First-principles data

Q: What does DFT-r2SCAN give for WLa2N4 (space group Fddd) (remark: without LO-TO splitting)?
A: The maximum zone-center phonon frequency (no LO-TO splitting) is 913 cm⁻¹.

Q: What does HSE06+SOC give for holes in MgAl10O16 (space group R3m) (remark: The holes are so heavy that they may hop rather than move in bands, which the calculation assumes)?
A: The thermoelectric power at 300 K and a carrier density of 1e+18 cm⁻³ is 740 uV/K, the thermoelectric power at 300 K and a carrier density of 1e+19 cm⁻³ is 541 uV/K, the thermoelectric power at 300 K and a carrier density of 1e+20 cm⁻³ is 343 uV/K and the thermoelectric power at 300 K and a carrier density of 1e+21 cm⁻³ is 147 uV/K.

Q: What does DFT-HSE06 give for FeB4 (space group Pnnm)?
A: The calculated E_gap is 0.0 eV.
In the lab, it shows a band gap of 0 eV (a metal, no gap).

Task: estimate the optPBE-vdW result for a neutral Cu monovacancy (V(Cu)) (site 3 of 4) in InCu3Ag (space group P-1) (30-atom host supercell).
Answer: average DOS within approximately ±0.4 eV of the Fermi level 0.301 states/eV per atom

Task: estimate the MS-PBEl result for the (101) surface of Ti3Pd4 (space group I4/mmm) (9.6 Å film) (remark: doubtful: it includes the strain energy of another functional's geometry).
Answer: specific surface energy 2.0 J m⁻²

Q: What does r²SCAN+D4 give for MgO (space group P3m1)?
A: The direction-averaged optical dielectric constant is 2.830, the isotropically averaged refractive index n(λ → ∞) is 1.682 and the double refraction (n_e − n_o) is 0.014.
When MgO (Fm-3m) is measured, the refractive index is 1.7366 (at 589 nm, isotropic). When MgO (NaCl type, Fm-3m) is measured, the electronic permittivity is 2.95 (infrared reflectivity oscillator fit).

Q: What does r²SCAN+rVV10 give for C12H8CdN8S2 (space group P-1)?
A: The stiffness coefficient c24 is -10.3 GPa, the stiffness coefficient c25 is -10.9 GPa, the stiffness coefficient c26 is 11.3 GPa, the stiffness coefficient c34 is -7.7 GPa, the stiffness coefficient c35 is -4.9 GPa and the stiffness coefficient c36 is 4.6 GPa.

Task: estimate the DFT-r2SCAN result for Rh12Mg2B7 (space group P-6).
Answer: R(450 nm) 51 %, R(550 nm) 58 %, R(633 nm) 60 % and R(650 nm) 59 %

Q: What does DFT-PBEsol give for SnIn2Se5 (space group P1)?
A: The calculated E_gap is 0.8 eV.

Task: estimate the PET-MAD-S 1.6 (machine-learned potential) result for a neutral As monovacancy (V(As)) (next to 1 Al and 3 Ga) in Al2GaAs3 (space group P3m1) (relative to the pure elements, supercell of 24 atoms).
Answer: defect formation energy 3.7 eV

Task: estimate the DFT-r2SCAN result for InAgSr3 (space group Cmcm).
Answer: volume-specific absorption cross-section σ_abs/V of a small sphere in H₂O (400–700 nm) 41 μm²/μm³ and volume-specific absorption cross-section σ_abs/V of a small sphere in H₂O (700–1350 nm) 7.6 μm²/μm³

Task: estimate the r²SCAN with HSE06 band edges result for interstitial O in HoTaO4 (space group C2/c).
Answer: emission linewidth at 300 K for hole capture by the -1 charge state 0.80 eV